## HfTi2N [Cmmm]
r²SCAN, harmonic results
ratio of the frequencies just above and just below the lowest phonon gap in r2SCAN (1 for a gapless spectrum): 1.02
phonon zero-point energy computed with the r2SCAN functional: 55.3 meV atom⁻¹
phonon entropy at 298 K calculated with r2SCAN: 90.8 J/(mol K)

## B2S3 [P1]
r²SCAN, harmonic results
ratio of the frequencies just above and just below the lowest phonon gap in r2SCAN (1 for a gapless spectrum): 1.03
phonon zero-point energy computed with the r2SCAN functional: 79.2 meV atom⁻¹
phonon entropy at 298 K calculated with r2SCAN: 119.0 J/(mol K)
lab value: B2S3 (phase not stated): standard entropy = 100 J/(mol K) (298 K)

## 6H-Ba3O9Sb2Zn
r²SCAN, harmonic results
ratio of the frequencies just above and just below the lowest phonon gap in r2SCAN (1 for a gapless spectrum): 1.05
phonon zero-point energy computed with the r2SCAN functional: 55.1 meV atom⁻¹
phonon entropy at 298 K calculated with r2SCAN: 376 J/(mol K)

## LaO3Tm [Pnma]
r²SCAN, harmonic results
ratio of the frequencies just above and just below the lowest phonon gap in r2SCAN (1 for a gapless spectrum): 1.11
phonon zero-point energy computed with the r2SCAN functional: 51.2 meV atom⁻¹
phonon entropy at 298 K calculated with r2SCAN: 126.5 J/(mol K)

## BeSiTi [P6_3/mmc]
r²SCAN, harmonic results
ratio of the frequencies just above and just below the lowest phonon gap in r2SCAN (1 for a gapless spectrum): 1.58
phonon zero-point energy computed with the r2SCAN functional: 69.5 meV atom⁻¹
phonon entropy at 298 K calculated with r2SCAN: 50.7 J/(mol K)

## Nb4AlC2 [P63/mmc]
r²SCAN, harmonic results
ratio of the frequencies just above and just below the lowest phonon gap in r2SCAN (1 for a gapless spectrum): 1.16
phonon zero-point energy computed with the r2SCAN functional: 61.1 meV atom⁻¹
phonon entropy at 298 K calculated with r2SCAN: 142.8 J/(mol K)

## AlBeO6ScTi [Pna2_1]
r²SCAN, harmonic results
ratio of the frequencies just above and just below the lowest phonon gap in r2SCAN (1 for a gapless spectrum): 1
phonon zero-point energy computed with the r2SCAN functional: 85.0 meV atom⁻¹
phonon entropy at 298 K calculated with r2SCAN: 128 J/(mol K)

## Al6Ga6MgSm4 [Im-3m]
r²SCAN, harmonic results
ratio of the frequencies just above and just below the lowest phonon gap in r2SCAN (1 for a gapless spectrum): 1.41
phonon zero-point energy computed with the r2SCAN functional: 31.1 meV atom⁻¹
phonon entropy at 298 K calculated with r2SCAN: 571 J/(mol K)

## ILi [Fm-3m]
r²SCAN, harmonic results
ratio of the frequencies just above and just below the lowest phonon gap in r2SCAN (1 for a gapless spectrum): 1.37
phonon zero-point energy computed with the r2SCAN functional: 21.9 meV atom⁻¹
phonon entropy at 298 K calculated with r2SCAN: 87.2 J/(mol K)
lab value: standard entropy = 86.7 J/(mol K) (cubic, 298 K)

## Sn3Te4 [R-3m]
r²SCAN+rVV10, harmonic results
ratio of the frequencies just above and just below the lowest phonon gap in r2SCAN (1 for a gapless spectrum): 1.06
phonon zero-point energy computed with the r2SCAN functional: 16.8 meV atom⁻¹
phonon entropy at 298 K calculated with r2SCAN: 336.0 J/(mol K)

## ZrSnF6 [P2/c], element: Sn
r²SCAN+rVV10, harmonic results
ratio of the frequencies just above and just below the lowest phonon gap in r2SCAN (1 for a gapless spectrum): 1
phonon zero-point energy computed with the r2SCAN functional: 48.2 meV atom⁻¹
phonon entropy at 298 K calculated with r2SCAN: 204.8 J/(mol K)
tin phonon band centre ω_av (r2SCAN): 113 1/cm
tin mean force constant ⟨F⟩ calculated with r2SCAN: 124 N/m
1D u_rms(Sn) at 0 K (r2SCAN): 0.0405 Å

## HgMg3Te4 [P-43m]
r²SCAN+rVV10, harmonic results
ratio of the frequencies just above and just below the lowest phonon gap in r2SCAN (1 for a gapless spectrum): 1.73
phonon zero-point energy computed with the r2SCAN functional: 26.3 meV atom⁻¹
phonon entropy at 298 K calculated with r2SCAN: 335.2 J/(mol K)

## chalcopyrite-type BeP2Si
r²SCAN, harmonic results
ratio of the frequencies just above and just below the lowest phonon gap in r2SCAN (1 for a gapless spectrum): 1.14
phonon zero-point energy computed with the r2SCAN functional: 71.0 meV atom⁻¹
phonon entropy at 298 K calculated with r2SCAN: 64.4 J/(mol K)

## Ca2Ge3Pd [P6/mmm]
r²SCAN, harmonic results
ratio of the frequencies just above and just below the lowest phonon gap in r2SCAN (1 for a gapless spectrum): 1
phonon zero-point energy computed with the r2SCAN functional: 27.7 meV atom⁻¹
phonon entropy at 298 K calculated with r2SCAN: 216.6 J/(mol K)

## BaO4Y2 [Pnma], element: Ba
r²SCAN, harmonic results
ratio of the frequencies just above and just below the lowest phonon gap in r2SCAN (1 for a gapless spectrum): 1.05
phonon zero-point energy computed with the r2SCAN functional: 51.1 meV atom⁻¹
phonon entropy at 298 K calculated with r2SCAN: 165.9 J/(mol K)
barium phonon band centre ω_av (r2SCAN): 112 1/cm
barium mean force constant ⟨F⟩ calculated with r2SCAN: 121 N/m
1D u_rms(Ba) at 0 K (r2SCAN): 0.0354 Å

## BaCu2Te2 [Pnma]
r²SCAN, harmonic results
ratio of the frequencies just above and just below the lowest phonon gap in r2SCAN (1 for a gapless spectrum): 1
phonon zero-point energy computed with the r2SCAN functional: 18.3 meV atom⁻¹
phonon entropy at 298 K calculated with r2SCAN: 230.5 J/(mol K)

## O3Ti2 [Immm]
r²SCAN, harmonic results
ratio of the frequencies just above and just below the lowest phonon gap in r2SCAN (1 for a gapless spectrum): 1
phonon zero-point energy computed with the r2SCAN functional: 67.1 meV atom⁻¹
phonon entropy at 298 K calculated with r2SCAN: 85.0 J/(mol K)
lab value: O3Ti2 (R-3c): standard entropy = 77.37 J/(mol K) (298 K)

## MoW [Cmmm]
r²SCAN, harmonic results
ratio of the frequencies just above and just below the lowest phonon gap in r2SCAN (1 for a gapless spectrum): 1
phonon zero-point energy computed with the r2SCAN functional: 33.6 meV atom⁻¹
phonon entropy at 298 K calculated with r2SCAN: 60.4 J/(mol K)

## BaS8 [C2], element: Ba
r²SCAN, harmonic results
ratio of the frequencies just above and just below the lowest phonon gap in r2SCAN (1 for a gapless spectrum): 1.17
phonon zero-point energy computed with the r2SCAN functional: 38.4 meV atom⁻¹
phonon entropy at 298 K calculated with r2SCAN: 311.4 J/(mol K)
barium phonon band centre ω_av (r2SCAN): 74 1/cm
barium mean force constant ⟨F⟩ calculated with r2SCAN: 57 N/m

## YCu [Pm-3m]
r²SCAN, harmonic results
ratio of the frequencies just above and just below the lowest phonon gap in r2SCAN (1 for a gapless spectrum): 1
phonon zero-point energy computed with the r2SCAN functional: 20.4 meV atom⁻¹
phonon entropy at 298 K calculated with r2SCAN: 85.4 J/(mol K)

## MoScSi [Pnma]
r²SCAN, harmonic results
ratio of the frequencies just above and just below the lowest phonon gap in r2SCAN (1 for a gapless spectrum): 1.17
phonon zero-point energy computed with the r2SCAN functional: 45.9 meV atom⁻¹
phonon entropy at 298 K calculated with r2SCAN: 71.4 J/(mol K)

## BaGa4La3 [Pmmn]
r²SCAN+rVV10, harmonic results
ratio of the frequencies just above and just below the lowest phonon gap in r2SCAN (1 for a gapless spectrum): 1.14
phonon zero-point energy computed with the r2SCAN functional: 18.8 meV atom⁻¹
phonon entropy at 298 K calculated with r2SCAN: 362.4 J/(mol K)

## beta-NTa2
r²SCAN, harmonic results
ratio of the frequencies just above and just below the lowest phonon gap in r2SCAN (1 for a gapless spectrum): 2.17
phonon zero-point energy computed with the r2SCAN functional: 55.0 meV atom⁻¹
phonon entropy at 298 K calculated with r2SCAN: 75.0 J/(mol K)
lab value: NTa2 (hexagonal): standard entropy = 74.5 J/(mol K) (298 K)

## Bi2GeO5 [Cmc21]
r²SCAN+rVV10, harmonic results
ratio of the frequencies just above and just below the lowest phonon gap in r2SCAN (1 for a gapless spectrum): 1.24
phonon zero-point energy computed with the r2SCAN functional: 59.0 meV atom⁻¹
phonon entropy at 298 K calculated with r2SCAN: 198.4 J/(mol K)

## B6O11Sr2 [P2/c]
r²SCAN+rVV10, harmonic results
ratio of the frequencies just above and just below the lowest phonon gap in r2SCAN (1 for a gapless spectrum): 1.17
phonon zero-point energy computed with the r2SCAN functional: 113.8 meV atom⁻¹
phonon entropy at 298 K calculated with r2SCAN: 308 J/(mol K)

## BaMg3O12TlV3 [C2/c]
r²SCAN, harmonic results
ratio of the frequencies just above and just below the lowest phonon gap in r2SCAN (1 for a gapless spectrum): 1.09
phonon zero-point energy computed with the r2SCAN functional: 68.6 meV atom⁻¹
phonon entropy at 298 K calculated with r2SCAN: 422 J/(mol K)

## BCLi [P6_3/mmc]
r²SCAN, harmonic results
ratio of the frequencies just above and just below the lowest phonon gap in r2SCAN (1 for a gapless spectrum): 1
phonon zero-point energy computed with the r2SCAN functional: 118.4 meV atom⁻¹
phonon entropy at 298 K calculated with r2SCAN: 24.9 J/(mol K)

## AgSbTe [Pnma]
r²SCAN+rVV10, harmonic results
ratio of the frequencies just above and just below the lowest phonon gap in r2SCAN (1 for a gapless spectrum): 1
phonon zero-point energy computed with the r2SCAN functional: 18.6 meV atom⁻¹
phonon entropy at 298 K calculated with r2SCAN: 145.8 J/(mol K)

## Ti2PbC [P63/mmc]
r²SCAN+rVV10, harmonic results
ratio of the frequencies just above and just below the lowest phonon gap in r2SCAN (1 for a gapless spectrum): 1.55
phonon zero-point energy computed with the r2SCAN functional: 54.0 meV atom⁻¹
phonon entropy at 298 K calculated with r2SCAN: 98.4 J/(mol K)

## SSb2Te2 [R-3m], element: Sb
r²SCAN+rVV10, harmonic results
ratio of the frequencies just above and just below the lowest phonon gap in r2SCAN (1 for a gapless spectrum): 1
phonon zero-point energy computed with the r2SCAN functional: 19.5 meV atom⁻¹
phonon entropy at 298 K calculated with r2SCAN: 226.0 J/(mol K)
antimony phonon band centre ω_av (r2SCAN): 93 1/cm
antimony mean force constant ⟨F⟩ calculated with r2SCAN: 78 N/m
1D u_rms(Sb) at 0 K (r2SCAN): 0.044 Å
lab value: standard entropy = 200.2 J/(mol K) (298 K, EMF of concentration cells)

## Li2Se3Si [Cmc2_1]
r²SCAN+D4, harmonic results
ratio of the frequencies just above and just below the lowest phonon gap in r2SCAN (1 for a gapless spectrum): 1.14
phonon zero-point energy computed with the r2SCAN functional: 43.1 meV atom⁻¹
phonon entropy at 298 K calculated with r2SCAN: 180.0 J/(mol K)

## NSn2Th [P4/nmm]
r²SCAN+rVV10, harmonic results
ratio of the frequencies just above and just below the lowest phonon gap in r2SCAN (1 for a gapless spectrum): 1.65
phonon zero-point energy computed with the r2SCAN functional: 34.3 meV atom⁻¹
phonon entropy at 298 K calculated with r2SCAN: 148.4 J/(mol K)